First-principles data

[r²SCAN+rVV10 with HSE06 band edges] AlInAs₂(001) (P-4m2) [zincblende (100)] with an Ir(100) (Fm-3m) overlayer (remark: this method failed a lab check: a barrier's change between two metals on one substrate): electron injection barrier = 0.44 eV, hole injection barrier = 0.95 eV
[r²SCAN+rVV10] CdGdRbTe₃ (space group Cmcm, orthorhombic): energy separation to the next valence band of the same spin = 0.05 eV
[r2SCAN] Ru₅CoSc₆(011) slab (space group Immm, orthorhombic): surface formation energy = 1.81 J m⁻²
[r2SCAN] SrNi2Sb2 (space group I4/mmm): principal EFG component Vzz at the Sr site = -1.32 ×10²¹ V/m², strontium electric field gradient (EFG) asymmetry parameter = 0.00, Sr quadrupolar coupling constant CQ (absolute value) = 9.73 MHz, frequency of the uppermost Sr NQR line = 1.62 MHz, principal EFG component Vzz at the Ni site = 0.67 ×10²¹ V/m², nickel electric field gradient (EFG) asymmetry parameter = 0.00
[r2SCAN] Cu₉Ag (space group Cmmm, orthorhombic), neutral Ag vacancy (VAg), supercell of 50 atoms: mean outward relaxation of the nearest neighbours around the defect = -0.092 Å, maximum host-atom displacement Δr_max = 0.163 Å
[r2SCAN] lanthanum indate (space group P2₁/m, monoclinic), 300 K: wavenumber below which modes carry 50% of the heat in a polycrystal with 100 nm grains = 71 1/cm, wavenumber below which modes carry 90% of the heat in a polycrystal with 100 nm grains = 211 1/cm
[BEEF-vdW] cubic gallium arsenide: formation enthalpy = -0.35 eV/atom [expt.: formation enthalpy -87.8 kJ/mol (at 298 K, by tin solution calorimetry)]
[r2SCAN] Hf6ON2 (space group P-31m): L* = 72, a* coordinate in CIELAB color space = -2, b* = 4, metric chroma C*ab = 5
[r2SCAN] Pd₃Rh₂ (space group R-3m, rhombohedral): magnetic moment on the rhodium atom = 0.15 μB
[SG4] BaAu (space group P63/mmc): lowest q = 0 optical phonon frequency ν_opt (minus sign if imaginary) = 48.65 1/cm
[DD-RSH-CAM] TiCaAs₂O₈ (space group P-3, trigonal): theoretical band gap = 5.39 eV
[LDA] L10 FeNi (space group P4/mmm, tetragonal): density of states N(E) averaged over approximately EF ± 0.2 eV = 0.741 states/eV per atom, ⟨vF⟩ = 3.893 10⁵ m/s, spin polarization around the Fermi energy = -4.03 %, maximum local spin moment = 2.305 μB [expt.: FeNi (alloy, Fm-3m): ordered moment 2.6 μB (for Fe, neutron diffuse scattering)]
[r²SCAN+rVV10] Sr₃SiCl₂ (space group Immm, orthorhombic): ⟨V_Bader⟩(Sr) = 21.2 Å³, ⟨V_Bader⟩(Si) = 50.5 Å³, ⟨V_Bader⟩(Cl) = 34.7 Å³
[HSE06] In₂FeNa₃O₆ (space group C2/m, monoclinic): theoretical direct gap Eg^dir = 3.66 eV
[r2SCAN] Ir₂La₂Si (space group C2/c, monoclinic): Fermi-level density of states g(EF) in the presence of SOC = 0.58 per eV per atom, cohesive energy per atom with spin-orbit coupling (SOC) = 5.94 eV/atom
[HSE06] Ga₂Ca₅P₆ (space group Pbam, orthorhombic): theoretical band gap = 0.94 eV
[r²SCAN+rVV10] C₆H₉N₃OS (space group P2₁/c, monoclinic): hole mass 9° off the c-axis = 9.9 m₀, mh* (∥ b) = 16 m₀, m* of holes at 9° from the normal to (100) = 37 m₀
[r2SCAN] ordered Hg₀.₇₅Zn₀.₂₅Se (space group Amm2, orthorhombic), +1.5% equibiaxial strain in (100), other strain components zero: E_strain = 4.384 meV/atom, mean biaxial stress (tension positive) = 1.695 GPa
[HSE06] K₂BaGeSSe₃ (space group P1, triclinic): formation enthalpy = -1.29 eV/atom
[r2SCAN] Tl₃Lu (space group Pm-3m, cubic): modulus of elasticity in shear = 12.9 GPa, Young's modulus E = 35.9 GPa, Poisson ratio = 0.39, theoretical density = 12.7 g/cc, hydrostatic bulk modulus = 54.4 GPa, universal anisotropy index A^U = 0.86
[r2SCAN] VCu₂Ge (space group P4/mmm, tetragonal): C11 = 203 GPa, C12 = 115 GPa, C13 = 94.2 GPa, C33 = 203 GPa, C44 = 82.3 GPa, C66 = 112 GPa
[HSE06] AgAsS (space group Pnma, orthorhombic): formation enthalpy = -0.13 eV/atom
[r²SCAN+rVV10] melt-quenched amorphous Si–Mg–O (20.3 at.% Si, 19.5 at.% Mg and 60.2 at.% O) (remark: a learned potential made the glass): phonon heat capacity Cv(100 K) in the harmonic approximation = 0.274 J/(g K), phonon heat capacity Cv(150 K) in the harmonic approximation = 0.451 J/(g K), phonon heat capacity Cv(200 K) in the harmonic approximation = 0.596 J/(g K), phonon heat capacity Cv(250 K) in the harmonic approximation = 0.712 J/(g K), phonon heat capacity Cv(300 K) in the harmonic approximation = 0.805 J/(g K), phonon heat capacity Cv(400 K) in the harmonic approximation = 0.937 J/(g K)
[HSE06] ZnBeSiGeAs₄ (space group C2, monoclinic) (remark: doubtful: it includes the strain energy of another functional's geometry): ΔE_mix vs. C2 BeZnSi₂As₄ and C2 BeZnGe₂As₄ = 1.266 meV/atom